hybrid DFT (HSE06) predicts that C₅H₄N₂O₇U (space group #14) has a calculated band gap of 4.22 eV.
HSEsol predicts that B₂Al₄Sb₃As₃ (space group #156) has a calculated band gap of 0.63 eV.
r2SCANh gives FeSi-type RuSi (space group P213) a calculated band gap of 0.73 eV. Measurements on it find a band gap of 0.31 eV (activated resistivity).
HISS gives CdNb₂Ti (space group #131) a calculated band gap of 0.00 eV.
hybrid DFT (HSE06) predicts that Al₂TiHf (space group #65) has a calculated band gap of 0.00 eV.
hybrid DFT (HSE06) gives Al₆InSb₇ (space group #146) a calculated band gap of 1.76 eV.
hybrid DFT (HSE06) gives Sr8Fe3N8 (space group C2/m) a calculated band gap of 0.00 eV.
DFT (r2SCAN) gives AlLaCaO₄ (space group #63) a calculated band gap of 3.72 eV.
hybrid DFT (HSE06) gives LuLF (space group #62) a calculated band gap of 9.79 eV. In the lab, LiLuF4 (scheelite, I41/a) shows a band gap of 11.0 eV.
HSE03 predicts that PtZnYGe₂ (space group #22) has a calculated band gap of 0.00 eV.
OFR2 gives GaAlAu₂Ba (space group #25) (1 + 1 superlattice) a calculated band gap of 0.00 eV.
DFT (PBEsol) predicts that MgRu2B2 (space group P4/mbm) has a calculated band gap of 0.00 eV.